{"compound": "Ru2Rh9Pt", "space_group": "P4/mmm", "method": "DFT-r2SCAN", "volume-normalized absorption cross section of a small nanosphere in water (400–700 nm) [μm²/μm³]": 6.1, "volume-normalized absorption cross section of a small nanosphere in water (700–1350 nm) [μm²/μm³]": 1.4}
{"compound": "Pnma IrSi(010) on F-43m SiC(111)B", "method": "r2SCAN+rVV10", "remark": "this method failed a lab check: work of separation", "work of separation (WoS) [J m⁻²]": 4.51}
{"compound": "KCuPuTe₃", "space_group": "Cmcm, #63", "method": "r2SCAN+rVV10", "electron density-of-states effective mass [m_0]": 11, "conduction band effective density of states Nc at 300 K [per cm³]": 9.6e+20, "energy offset of the next same-spin conduction band [eV]": 0.00, "valence-band hole effective mass [m_0]": 2.3, "hole DOS mass mdh [m_0]": 5.0, "effective density of states at the valence band edge at 300 K [per cm³]": 2.8e+20}
{"compound": "CdGeO₃ (cadmium metagermanate)", "space_group": "R-3c, #167", "measured": "CdGeO3 (C2/c): volume 12.98 Å³/atom (diffraction)", "method": "DFT-PBEsol", "mean atomic volume [Å^3/atom]": 10.4}